Simulation summary

Within LDA, HgZn3STe3 (R3m, rhombohedral) (under biaxial strain of +0.75% in the (0001) plane) is found to have a calculated electronic band gap of 0.0 eV.
TiNi6Al5 (Immm, orthorhombic) was studied in r2SCAN, where its calculated electronic band gap equals 0.0 eV.
In experiments on unstrained TaV2 (C-15, Fd-3m), the band gap is 0 eV (a metal, no gap). C15 TaV2 (Fd-3m, cubic) (under biaxial strain of -1.6% in the (111) plane) was studied in HISS, where its calculated electronic band gap equals 0.0 eV.
Ag3InAl2Se6 (I-4, tetragonal) was studied in HSEsol, where its calculated electronic band gap equals 1.7 eV.
Sc5Pt4Zn (P4/mmm, tetragonal) was studied in r2SCAN, where its calculated electronic band gap equals 0.0 eV.
EuRh(PO4)2 (C2/m, monoclinic) was studied in HSE06, where its calculated electronic band gap equals 0.4 eV.
Within rVV10, Zr2PSeS (P2/m, monoclinic) is found to have a calculated electronic band gap of 0.0 eV.
Mg6PtGa2 (P-62m) was studied in HSE06, where its calculated electronic band gap equals 0.0 eV.
Experimentally, BaS3 (P-421m) has a band gap of 2.51 eV (nanostructure, diffuse reflectance). Within r2SCAN, BaS3 (P-421m, tetragonal) is found to have a calculated electronic band gap of 1.8 eV.
Within HSE06, Sr2NiH4 (Pmmn, orthorhombic) is found to have a calculated electronic band gap of 1.5 eV.
When TlSe (I4/mcm) is measured, the band gap is 0.75 eV (tetragonal). Within HISS, tetragonal TlSe (I4/mcm) (on the r2SCAN+rVV10 structure) is found to have a calculated electronic band gap of 0.7 eV.
Within HISS, La2Pd2O5 (P42/m, tetragonal) is found to have a calculated electronic band gap of 3.9 eV.
C11H8O3 (C2/c) was studied in HSE06, where its calculated electronic band gap equals 3.0 eV.
SrAu3Zn2 (P6/mmm, hexagonal) was studied in r2SCAN, where its calculated electronic band gap equals 0.0 eV.
In experiments on LiAsSe2 (Cc), the band gap is 1.06 eV (powder). Within HSE06, LiAsSe2 (P1) is found to have a calculated electronic band gap of 1.3 eV.
Within r²SCAN+rVV10, Rb4Dy3ScSe8 (R-3m, rhombohedral) (remark: 4f levels left out) is found to have a calculated electronic band gap of 2.0 eV.
Ra(H2PO2)2 (Ccce, orthorhombic) was studied in HSE06, where its calculated electronic band gap equals 6.2 eV.
Within r²SCAN+rVV10, Rb2SnBi (Pbcm, orthorhombic) is found to have a calculated electronic band gap of 0.0 eV.
In the lab, CoSn (P6/mmm) shows a band gap of 0 eV (metallic, no gap). CoSn (Pnma, orthorhombic) was studied in r2SCAN, where its calculated electronic band gap equals 0.4 eV.
Within GW (G₀W₀@r²SCAN), Zr3TiO8 (I-42m, tetragonal) is found to have a calculated electronic band gap of 5.5 eV.
Within HSE06, Sr2Mg12Sn7 (P-3) is found to have a calculated electronic band gap of 0.0 eV.
Within HSE06, CaSnF6 (Fm-3m, cubic) is found to have a calculated electronic band gap of 8.0 eV.
Within MS1, the Ir3InAl2(110) surface (P4/mmm, tetragonal) (d_slab = 4.2 Å) is found to have a calculated electronic band gap of 0.0 eV.
Within r2SCAN, CeNiGa6 (P4/mmm, tetragonal) is found to have a calculated electronic band gap of 0.0 eV.